First-principles data

With DFT-PBEsol, we obtain for rhombohedral LiNGeO [No. 148] a hole eff. mass (directional harmonic avg.) of 1.295 m_e.
With r2SCAN+rVV10, we obtain for orthorhombic C₄H₄Li₂O₆ [No. 20] (remark: without LO-TO splitting) a maximum zone-center phonon frequency (no LO-TO splitting) of 3165 cm^-1.
Calculations on monoclinic C₂H₇NO₃S [No. 14] with r2SCAN+rVV10 yield an effective mass of holes in a direction inclined at 10° to [101] of 8.2 m_e, a m_h* along b of 30 m_e and an effective mass of holes in a direction inclined at 9° to [101̄] of 44 m_e.
Calculations on triclinic Na₂CdZn₃AlGaS₈ [No. 1] with TM yield a theoretical VBM–CBM gap of 2.50 eV.
With DFT-HSE06, we obtain for orthorhombic AgTa₃O₈ [No. 72] a theoretical VBM–CBM gap of 3.71 eV.
With DFT-r2SCAN, we obtain for cubic Lu₄Ir₇Ge₆ [No. 229] a G of 110 GPa, an E of 274 GPa, a Poisson's ratio of 0.25, a theoretical density of 14.6 g/cc, a K of 183 GPa and an A_U of 0.01.
Calculations on tetragonal NpPd₂Si₂ [No. 139] with DFT-PBEsol yield a magnetization M of 0.00 μ_B/atom.
With r2SCAN+rVV10, we obtain for tetragonal Ba₄AsP₂ [No. 122] a magnetization of 0.035 T and a P(E_F) of -48 %.
With DFT-PBEsol, we obtain for cubic Ba₂ZrGeO₆ [No. 225] a bulk modulus B_0 of 172 GPa.
Calculations on monoclinic Cd₂Sn₂AsP₃ [No. 5] with r2SCAN+rVV10 yield an As a-axis RMS displacement at 298 K of 0.110 Å, an rms displacement of As along the b axis at 298 K of 0.104 Å, a r.m.s. amplitude of thermal vibration of As along the c-axis at T = 298 K of 0.105 Å, a P a-axis RMS displacement at 298 K of 0.102 Å, an rms displacement of P along the b axis at 298 K of 0.104 Å and a r.m.s. amplitude of thermal vibration of P along the c-axis at T = 298 K of 0.103 Å.
Calculations on cubic Zn₄OSe₃ [No. 215] with DFT-r2SCAN yield a theoretical density of 5.47 g/cc, an E_hull (compound itself excluded from the hull) of 123 meV atom⁻¹ and a cohesive energy of 2.96 eV per atom.
With DFT-r2SCAN, we obtain for Zr2B [C2/m] a NN B–B separation of 1.77 Å and a minimum zirconium–boron bond distance d_min of 2.49 Å.
Calculations on orthorhombic Sr₃Al₂N₄ [No. 52] (at 300 K) with DFT-r2SCAN yield a κ_ph of 3.7 W/(m K), a lattice contribution to thermal conductivity in the isotopically pure limit of 3.8 W/(m K), a lattice thermal conductivity at a grain size of 100 nm of 3.0 W/(m K), a phonon thermal diffusivity of 1.8 mm²/s, a constant-volume heat capacity of 2.05 MJ/(m³ K) and a specific-heat-weighted anharmonic phonon linewidth in percent of frequency of 1.8.
Calculations on cubic Pu₃Ga [No. 221] with DFT-r2SCAN yield a V/N of 24.5 Å³ per atom.
With DFT-r2SCAN, we obtain for monoclinic Au₈In₃Sn [No. 8] a tin 5s occupation number per atom of 1.6, an occupied Sn 5s band centre relative to E_F of -7.29 eV, a tin 5p occupation number per atom of 2.6 and an occupied Sn 5p band centre relative to E_F of -3.58 eV.
With r2SCAN+rVV10 with HSE06 band edges, we obtain for a Ga vacancy defect (Vac(Ga)) in triclinic GaSe₂ [No. 1] (site 1a at 0 0 0, in the growth that favours it most) (remark: further charges may be stable) a midgap formation energy of 0.30 eV.
With DFT-r2SCAN, we obtain for orthorhombic Mg₂VGa₃ [No. 63] an unsigned quadrupole coupling constant (QCC) of V of 1.13 MHz and a max. NQR freq. (V) of 0.238 MHz.
Calculations on tetragonal CrPt [No. 123] with DFT-PBEsol yield a DOS near E_F (about ±0.4 eV) of 0.941 states/eV per atom, a maximum local spin moment of 1.855 μ_B, a magnetocrystalline anisotropy per atom (positive favours an easy axis over an easy plane) of 0.078 meV atom⁻¹, a magneto-crystalline anisotropy energy (MAE) per volume (positive values favour an easy axis) of 0.927 MJ/m³ and a μ_orb of the most magnetic element of 0.011 μ_B. Experiment gives CrPt (CuAu (L1_0) type, P4/mmm) an ordered moment of 2.24 μB (for Cr, 298 K, neutron diffraction).
With HSE06 with spin–orbit coupling, we obtain for electrons in K3SbSe4 [R3c] a peak thermoelectric power factor per relaxation time at room temperature for a thermopower magnitude of 100 μV/K or more of 3.1 ×10¹⁰ W/(m K² s).
Calculations on rhombohedral Zr₂Ta₃C₅ [No. 166] with DFT-r2SCAN yield a ΔE_f of -0.91 eV per atom.
Calculations on tetragonal RhPt₆Cu [No. 123] with DFT-r2SCAN yield a density of states at the Fermi energy of 0.97 per eV per atom.
Calculations on alpha-PbO2-type SnO2 [Pbcn] (-1.5% biaxial strain in the (100) plane) with PET-OMAD-S+D3(BJ) (machine-learned potential) yield a V/N of 11.6 Å³ per atom. As measured, unstrained SnO2 (P42/mnm) has a volume of 11.92 Å³/atom (diffraction).
With derived from the RPA on the spins' coupling (on r2SCAN+U's orbitals), we obtain for monoclinic Mn₅O₈ [No. 12] an unsigned energy separation between parallel spin alignment and the most energetically favourable other spin arrangement (RPA) of 30 meV per magnetic atom.
Calculations on O on P's site in Sr3Al2P4 [C2/c] (site 8f at 0.16 0.08 0.58) with r2SCAN with HSE06 band edges yield an E(0/+1) - E_VBM of 1.74 eV, an E_CBM - E(0/+1) of 0.23 eV, an E(−1/0) - E_VBM of 1.74 eV and an E_CBM - E(−1/0) of 0.23 eV.